Computed values

Calculations on Fe₃CrSn₂(PO₄)₆ (R3) with r2SCAN+U yield a bulk-to-shear modulus ratio of 2.25, a v_l of 6.84 km/s, a transverse elastic wave velocity v_t of 3.61 km/s, an average sound velocity of 4.04 km/s, a θ_D of 516 K and a minimal lattice thermal conductivity (k_min) of 1.4 W/mK.
With r2SCAN meta-GGA, we obtain for Pr3Mn4Sn4 (Immm) (remark: metallic, and in good metals electrons carry most of the heat) a bulk-to-shear modulus ratio of 1.51, a v_l of 4.31 km/s, a transverse elastic wave velocity v_t of 2.55 km/s, an average sound velocity of 2.83 km/s, a θ_D of 291 K and a minimal lattice thermal conductivity (k_min) of 0.63 W/mK.
With r2SCAN meta-GGA, we obtain for Ba₅(O₂)(PO₄)₃ (P6₃/m) a bulk-to-shear modulus ratio of 2.55, a v_l of 4.74 km/s, a transverse elastic wave velocity v_t of 2.40 km/s, an average sound velocity of 2.69 km/s, a θ_D of 319 K and a minimal lattice thermal conductivity (k_min) of 0.84 W/mK.
With r2SCAN meta-GGA, we obtain for Mg₂AuGa (P4/mmm) (remark: metallic, and in good metals electrons carry most of the heat) a bulk-to-shear modulus ratio of 3.06, a v_l of 3.72 km/s, a transverse elastic wave velocity v_t of 1.78 km/s, an average sound velocity of 2.00 km/s, a θ_D of 227 K and a minimal lattice thermal conductivity (k_min) of 0.59 W/mK.
Calculations on Zn₂AlTe₄ (P4̄2m) with r2SCAN+rVV10 (remark: metallic, and in good metals electrons carry most of the heat) yield a bulk-to-shear modulus ratio of 5.28, a v_l of 2.97 km/s, a transverse elastic wave velocity v_t of 1.16 km/s, an average sound velocity of 1.31 km/s, a θ_D of 126 K and a minimal lattice thermal conductivity (k_min) of 0.31 W/mK.
Calculations on Hf₂TiNi₂Pd₂As₄ (Pm) with r2SCAN meta-GGA (remark: metallic, and in good metals electrons carry most of the heat) yield a bulk-to-shear modulus ratio of 2.18, a v_l of 4.92 km/s, a transverse elastic wave velocity v_t of 2.63 km/s, an average sound velocity of 2.93 km/s, a θ_D of 344 K and a minimal lattice thermal conductivity (k_min) of 0.88 W/mK.
Calculations on YNi₄ZnGa₂ (R3̄m) with r2SCAN meta-GGA (remark: metallic, and in good metals electrons carry most of the heat) yield a bulk-to-shear modulus ratio of 2.65, a v_l of 4.99 km/s, a transverse elastic wave velocity v_t of 2.50 km/s, an average sound velocity of 2.80 km/s, a θ_D of 345 K and a minimal lattice thermal conductivity (k_min) of 0.95 W/mK.
Calculations on Fe₄AlSi₃ (P4/mmm) with r2SCAN meta-GGA (remark: metallic, and in good metals electrons carry most of the heat) yield a bulk-to-shear modulus ratio of 1.58, a v_l of 8.46 km/s, a transverse elastic wave velocity v_t of 4.96 km/s, an average sound velocity of 5.50 km/s, a θ_D of 751 K and a minimal lattice thermal conductivity (k_min) of 2.2 W/mK.
With r2SCAN+U, we obtain for CrV₂MoO₆ (R3) a bulk-to-shear modulus ratio of 2.51, a v_l of 7.82 km/s, a transverse elastic wave velocity v_t of 3.99 km/s, an average sound velocity of 4.47 km/s, a θ_D of 608 K and a minimal lattice thermal conductivity (k_min) of 1.8 W/mK.
With r2SCAN meta-GGA, we obtain for Ti₅Si₂Sb (I4/mcm) (remark: metallic, and in good metals electrons carry most of the heat) a bulk-to-shear modulus ratio of 1.56, a v_l of 6.96 km/s, a transverse elastic wave velocity v_t of 4.09 km/s, an average sound velocity of 4.53 km/s, a θ_D of 531 K and a minimal lattice thermal conductivity (k_min) of 1.3 W/mK.
Calculations on Cu₃Se₂F₂ (P2₁/c) with r2SCAN meta-GGA yield a bulk-to-shear modulus ratio of 3.01, a v_l of 3.47 km/s, a transverse elastic wave velocity v_t of 1.67 km/s, an average sound velocity of 1.87 km/s, a θ_D of 217 K and a minimal lattice thermal conductivity (k_min) of 0.57 W/mK.
With r2SCAN+rVV10, we obtain for Ba₃Pt₄Sb₄ (Immm) (remark: metallic, and in good metals electrons carry most of the heat) a bulk-to-shear modulus ratio of 2.72, a v_l of 3.54 km/s, a transverse elastic wave velocity v_t of 1.76 km/s, an average sound velocity of 1.97 km/s, a θ_D of 196 K and a minimal lattice thermal conductivity (k_min) of 0.44 W/mK.
With r2SCAN meta-GGA, we obtain for Y4P3S (I4/mmm) (remark: metallic, and in good metals electrons carry most of the heat) a bulk-to-shear modulus ratio of 1.41, a v_l of 6.40 km/s, a transverse elastic wave velocity v_t of 3.87 km/s, an average sound velocity of 4.27 km/s, a θ_D of 451 K and a minimal lattice thermal conductivity (k_min) of 0.99 W/mK.
Calculations on Hf₂PdPtSn₂ (Pm) with r2SCAN meta-GGA yield a bulk-to-shear modulus ratio of 2.09, a v_l of 4.48 km/s, a transverse elastic wave velocity v_t of 2.42 km/s, an average sound velocity of 2.70 km/s, a θ_D of 291 K and a minimal lattice thermal conductivity (k_min) of 0.68 W/mK.
Calculations on Y₂MgSe₄ (Fd3̄m) with r2SCAN+rVV10 yield a bulk-to-shear modulus ratio of 2.80, a v_l of 4.40 km/s, a transverse elastic wave velocity v_t of 2.16 km/s, an average sound velocity of 2.43 km/s, a θ_D of 239 K and a minimal lattice thermal conductivity (k_min) of 0.53 W/mK.
With r2SCAN+rVV10, we obtain for CuTeSeCl (P2₁/c) a bulk-to-shear modulus ratio of 1.86, a v_l of 2.81 km/s, a transverse elastic wave velocity v_t of 1.57 km/s, an average sound velocity of 1.75 km/s, a θ_D of 178 K and a minimal lattice thermal conductivity (k_min) of 0.39 W/mK.
With r2SCAN meta-GGA, we obtain for Tb₂O₃ (terbium(III) oxide) (C2/m) a bulk-to-shear modulus ratio of 2.29, a v_l of 5.34 km/s, a transverse elastic wave velocity v_t of 2.80 km/s, an average sound velocity of 3.14 km/s, a θ_D of 388 K and a minimal lattice thermal conductivity (k_min) of 1.1 W/mK.
Calculations on Zr (zirconium) (R3̄m) with r2SCAN meta-GGA (remark: metallic, and in good metals electrons carry most of the heat) yield a bulk-to-shear modulus ratio of 2.63, a v_l of 4.66 km/s, a transverse elastic wave velocity v_t of 2.34 km/s, an average sound velocity of 2.62 km/s, a θ_D of 272 K and a minimal lattice thermal conductivity (k_min) of 0.63 W/mK. In the lab, Zr (P63/mmc) shows a longitudinal speed of sound of 4.648 km/s, a mean speed of sound of 2.692 km/s (polycrystal, 298 K, Debye average of ultrasonic velocities) and a Debye temperature of 291 K (low-temperature value). In the lab, Zr (hexagonal, P63/mmc) shows a transverse speed of sound of 2250 m/s (298 K).
With r2SCAN meta-GGA, we obtain for Au₇Zn₃ (C2/m) (remark: metallic, and in good metals electrons carry most of the heat) a bulk-to-shear modulus ratio of 8.25, a v_l of 3.18 km/s, a transverse elastic wave velocity v_t of 1.03 km/s, an average sound velocity of 1.17 km/s, a θ_D of 137 K and a minimal lattice thermal conductivity (k_min) of 0.45 W/mK.
Calculations on FeNiRh2 (P4/mmm) with r2SCAN meta-GGA (remark: metallic, and in good metals electrons carry most of the heat) yield a bulk-to-shear modulus ratio of 2.35, a v_l of 5.66 km/s, a transverse elastic wave velocity v_t of 2.95 km/s, an average sound velocity of 3.30 km/s, a θ_D of 420 K and a minimal lattice thermal conductivity (k_min) of 1.2 W/mK.
Calculations on Pd₃Al₇ (Im3̄m) with r2SCAN meta-GGA (remark: metallic, and in good metals electrons carry most of the heat) yield a bulk-to-shear modulus ratio of 2.04, a v_l of 6.21 km/s, a transverse elastic wave velocity v_t of 3.38 km/s, an average sound velocity of 3.77 km/s, a θ_D of 440 K and a minimal lattice thermal conductivity (k_min) of 1.1 W/mK.
Calculations on CsPbBrCl2 (P4/mbm) with r2SCAN+rVV10 yield a bulk-to-shear modulus ratio of 2.52, a v_l of 2.86 km/s, a transverse elastic wave velocity v_t of 1.45 km/s, an average sound velocity of 1.63 km/s, a θ_D of 147 K and a minimal lattice thermal conductivity (k_min) of 0.30 W/mK.
With r2SCAN+rVV10, we obtain for CaBiSe₂F (P4/nmm) a bulk-to-shear modulus ratio of 2.54, a v_l of 3.81 km/s, a transverse elastic wave velocity v_t of 1.93 km/s, an average sound velocity of 2.17 km/s, a θ_D of 225 K and a minimal lattice thermal conductivity (k_min) of 0.52 W/mK.
Calculations on Sc4Al3Si (Pmm2) with r2SCAN meta-GGA (remark: metallic, and in good metals electrons carry most of the heat) yield a bulk-to-shear modulus ratio of 1.93, a v_l of 6.79 km/s, a transverse elastic wave velocity v_t of 3.76 km/s, an average sound velocity of 4.19 km/s, a θ_D of 456 K and a minimal lattice thermal conductivity (k_min) of 1.1 W/mK.